Calculated properties

With r2SCAN+D3(BJ)-ATM, we obtain for Ba3B2Hf3O12 (space group P-62m) a volume of 14.2 Å3/atom. With DFT (PBEsol), we obtain for CuNiZrSi₂ (space group I-4m2) (-1.2% uniaxial strain along [100]) a volume of 13.6 Å3/atom. Calculations on SrSiO3 (space group Pm-3m) (at 10 GPa) with rSCAN yield a volume of 9.5 Å3/atom. Experiment gives SrSiO3 (C2/c) at ambient pressure a volume of 14.92 Å³/atom (293 K, diffraction). Calculations on Cu₃Ni (space group Cmmm) with r2SCAN meta-GGA yield a volume of 11.2 Å3/atom. Calculations on PuCu₂O₆ (space group P-1) with r2SCAN+U+rVV10 yield a volume of 11.7 Å3/atom. With PET-OMat-S (machine-learned potential), we obtain for Li₂N₃Br (space group P4/mbm) a volume of 15.3 Å3/atom. Calculations on ordered ZrS₁.₅Te₀.₅ (space group P3m1) with rVV10 yield a volume of 25.1 Å3/atom. With r2SCAN+U+rVV10, we obtain for NbMnP₂O₆ (space group P-1) a volume of 12.3 Å3/atom. Calculations on AgRbCsSb (space group Ama2) with DFT-LDA yield a volume of 35.5 Å3/atom. Calculations on Cr₃Hf₄C₂N₅ (space group R3m) with r2SCAN meta-GGA yield a volume of 10.7 Å3/atom. Calculations on AlS (space group P63/mmc) with rev-vdW-DF2 yield a volume of 21.9 Å3/atom. With MACE-MPA-0 (machine-learned potential), we obtain for ordered Ca₃In₀.₅Ga₀.₅O (space group Fm-3m) (at 4 GPa) a volume of 21.5 Å3/atom. Calculations on V3O4F2 (space group P-1) with r2SCAN+U yield a volume of 10.6 Å3/atom. Calculations on MoWN (space group P4/nmm) with r2SCAN meta-GGA yield a volume of 11.9 Å3/atom. Calculations on AgRuSc₂ (space group P4/mmm) with r2SCAN meta-GGA yield a volume of 18.2 Å3/atom. Calculations on InPt₅Pd₆ (space group Cmmm) with r2SCAN meta-GGA yield a volume of 15.4 Å3/atom. With r2SCAN meta-GGA, we obtain for ErMg₃ (space group Fm-3m) a volume of 24.3 Å3/atom. Calculations on MnCo2Sn (space group P4/mmm) with r2SCAN meta-GGA yield a volume of 13.3 Å3/atom. When MnCo2Sn (Fm-3m) is measured, the volume is 13.57 Å³/atom (diffraction). With DFT-LDA, we obtain for hcp Mg (space group P6₃/mmc) (+3% biaxial strain in the (0001) plane) (remark: doubtful: the k-mesh, or the interpolation on it, may be too coarse) a volume of 22.7 Å3/atom. Experiment gives unstrained Mg (P63/mmc) a volume of 23.24 Å³/atom (diffraction). With EAM (force field), we obtain for Au2Cu (space group Fmmm) (I4/mmm order) a volume of 14.9 Å3/atom. Calculations on SnSi₄C₃Ge₂ (space group Cm) with PET-OMAD-S (machine-learned potential) yield a volume of 14.9 Å3/atom. Calculations on Mg₅LaBa₄ (space group P4/mmm) with r2SCAN meta-GGA yield a volume of 39.7 Å3/atom. With DFT (PBEsol), we obtain for HfSi₃O₈ (space group C2/m) a volume of 8.9 Å3/atom. With r2SCAN meta-GGA, we obtain for MnPd9Sn2 (space group P4/mmm) a volume of 15.7 Å3/atom.